Simulation summary

Task: estimate the PBEsol+DMFT result for GaZnTiCa (F-43m).
Answer: coefficient of the T-linear term in the electronic heat capacity 19.660 mJ/(mol K²)

Task: estimate the PBEsol+DMFT result for nickel diselenide (NiSe2) (P6₃mc).
Answer: coefficient of the T-linear term in the electronic heat capacity 3.861 mJ/(mol K²)
In the lab, NiSe2 (Pa-3) shows a Sommerfeld coefficient of 8.49 mJ/(mol K²) (by heat capacity).

Q: What does PBEsol+DMFT give for Co₇Rh (P-6m2)?
A: The coefficient of the T-linear term in the electronic heat capacity is 105.52 mJ/(mol K²).

Q: What does PBEsol+DMFT give for Ni₃Ti₂ (I4/mmm)?
A: The coefficient of the T-linear term in the electronic heat capacity is 9.315 mJ/(mol K²).

Task: estimate the PBEsol+DMFT result for AlAuNiZr (P-6m2).
Answer: coefficient of the T-linear term in the electronic heat capacity 6.452 mJ/(mol K²)

Q: What does PBEsol+DMFT give for layered perovskite MoSr₂O₄ (I4/mmm) (strained +3.6% in shear between [110] and [001])?
A: The coefficient of the T-linear term in the electronic heat capacity is 11.844 mJ/(mol K²).
As measured, MoSr2O4 (I4/mmm) has a Sommerfeld coefficient of 11.97 mJ/(mol K²) (below 10 K, by heat-pulse calorimetry, on a polycrystal).

Q: What does PBEsol+DMFT give for NbMo3Cu2Al6 (P3m1)?
A: The coefficient of the T-linear term in the electronic heat capacity is 15.64 mJ/(mol K²).

Q: What does PBEsol+DMFT give for the (11-20) surface of AuCr₄GeC₂ (P-6m2) (d_slab = 4.3 Å)?
A: The coefficient of the T-linear term in the electronic heat capacity is 49.856 mJ/(mol K²).